Simulation summary

With DFT-r2SCAN, we obtain for Li10Zn4O9 (P42/nmc) (remark: without LO-TO splitting) a highest Γ-point phonon frequency of 713 cm^-1.
Calculations on MnGaSe3 (Pnma) with DFT-r2SCAN (remark: without LO-TO splitting) yield a highest Γ-point phonon frequency of 270 cm^-1.
Calculations on Ba4Nd2Cu2O9 (P-4n2) with DFT-r2SCAN (remark: has imaginary modes; without LO-TO splitting) yield a highest Γ-point phonon frequency of 574 cm^-1.
Calculations on LiBaBi (P-6m2) with rev-vdW-DF2 (remark: without LO-TO splitting) yield a highest Γ-point phonon frequency of 327 cm^-1.
With MACE-MPA-0 (machine-learned potential), we obtain for body-centered tetragonal niobium(IV) oxide (I4_1/a) (+0.5% (001) biaxial strain) (remark: without LO-TO splitting) a highest Γ-point phonon frequency of 616 cm^-1.
Calculations on BeZn2HgTe4 (P-42m) with DFT-r2SCAN (remark: without LO-TO splitting) yield a highest Γ-point phonon frequency of 403 cm^-1.
Calculations on Cu5Al3 (P3m1) with DFT-PBEsol (remark: without LO-TO splitting) yield a highest Γ-point phonon frequency of 333 cm^-1.
Calculations on MgBeSi2P4 (I-4) with PET-OMAD-S (machine-learned potential) (remark: without LO-TO splitting) yield a highest Γ-point phonon frequency of 534 cm^-1.
Calculations on BaRu6O12 (P4/n) with DFT-r2SCAN (remark: without LO-TO splitting) yield a highest Γ-point phonon frequency of 710 cm^-1.
Calculations on zirconium orthogermanate (I4_1/amd) with PET-MAD-S 1.6 (machine-learned potential) (remark: without LO-TO splitting) yield a highest Γ-point phonon frequency of 901 cm^-1. Experimentally, ZrGeO4 (I41/a) has a highest zone-centre phonon of 802 cm⁻¹ (powder, Raman spectroscopy).
Calculations on Cd3Zn4Se7 (R3) with Stillinger-Weber (force field) (remark: without LO-TO splitting) yield a highest Γ-point phonon frequency of 322 cm^-1.
Calculations on NaAgCdSnS4 (I-4) (lattice fixed to that of NaAgZnSnS4) with DFT-PBEsol (remark: without LO-TO splitting) yield a highest Γ-point phonon frequency of 368 cm^-1.
Calculations on Pb2CdSTe2 (I4/mmm) with SevenNet-0 (machine-learned potential) (remark: without LO-TO splitting) yield a highest Γ-point phonon frequency of 249 cm^-1.
With DFT-r2SCAN, we obtain for D024 TiPd3 (remark: without LO-TO splitting) a highest Γ-point phonon frequency of 238 cm^-1.
Calculations on InGaAl4Sb2As4 (C2/m) with PET-OMat-S (machine-learned potential) (remark: without LO-TO splitting) yield a highest Γ-point phonon frequency of 270 cm^-1.
Calculations on C4H6CdO2S4 (C2/c) with r²SCAN+rVV10 (remark: without LO-TO splitting) yield a highest Γ-point phonon frequency of 3154 cm^-1.
With r²SCANh, we obtain for barium indium oxide (Ima2) (remark: without LO-TO splitting) a highest Γ-point phonon frequency of 657 cm^-1.
With DFT-PBEsol, we obtain for Be2SnSiP4 (I-4) (remark: without LO-TO splitting) a highest Γ-point phonon frequency of 620 cm^-1.
With DFT-r2SCAN, we obtain for HoAl3C3 (P6_3/mmc) (remark: has imaginary modes; without LO-TO splitting) a highest Γ-point phonon frequency of 849 cm^-1.
Calculations on Rb4PbBr6 (R-3c) with r²SCAN+rVV10 (remark: without LO-TO splitting) yield a highest Γ-point phonon frequency of 134 cm^-1.
Calculations on Sn3SeS5 (R3) (ε_[11-20] = -2.25%, uniaxial) with PET-OMAD-S+D3(BJ) (machine-learned potential) (remark: without LO-TO splitting) yield a highest Γ-point phonon frequency of 332 cm^-1.
With rVV10, we obtain for tellurium disulfide (C2) (remark: doubtful: it relaxed to a cell whose proportions differ from the given one's by over 8%; without LO-TO splitting) a highest Γ-point phonon frequency of 359 cm^-1.
With PET-MAD-S 1.6 (machine-learned potential), we obtain for WCo (Pmma) (-0.75% (001) biaxial strain) (remark: without LO-TO splitting) a highest Γ-point phonon frequency of 270 cm^-1.
Calculations on CrCoNi2 (P4/mmm) (on the lattice of CrCoPt2) with DFT-PBEsol (remark: doubtful; without LO-TO splitting) yield a highest Γ-point phonon frequency of 171 cm^-1.
With MACE-MPA-0+D3(BJ) (machine-learned potential), we obtain for SiBr2Cl (C2/m) (under 2 GPa) (remark: without LO-TO splitting) a highest Γ-point phonon frequency of 613 cm^-1.
Calculations on Fe3Al2B2 (Cmmm) with DFT-r2SCAN (remark: without LO-TO splitting) yield a highest Γ-point phonon frequency of 891 cm^-1.
Calculations on caesium lead bromide (I4/mcm) (ε_biax = +1.6% in the (110) plane, all other strains zero) with DFT-PBEsol (remark: without LO-TO splitting) yield a highest Γ-point phonon frequency of 149 cm^-1.
With MACE-MPA-0 (machine-learned potential), we obtain for Ta6WPt (I4/mmm) (remark: without LO-TO splitting) a highest Γ-point phonon frequency of 162 cm^-1.
Calculations on Cd2SnGeN4 (I-4) with DFT-HSE06 (remark: without LO-TO splitting) yield a highest Γ-point phonon frequency of 752 cm^-1.
Calculations on GaAl3P2As2 (Pmm2) (under 6 GPa) with DFT-PBEsol (remark: without LO-TO splitting) yield a highest Γ-point phonon frequency of 467 cm^-1.
Calculations on BeCdSe2 (I-42d) with PET-OMAD-S (machine-learned potential) (remark: without LO-TO splitting) yield a highest Γ-point phonon frequency of 497 cm^-1.
With DFT-r2SCAN, we obtain for Ag4Cu3F10 (I4/mmm) (remark: has imaginary modes; without LO-TO splitting) a highest Γ-point phonon frequency of 488 cm^-1.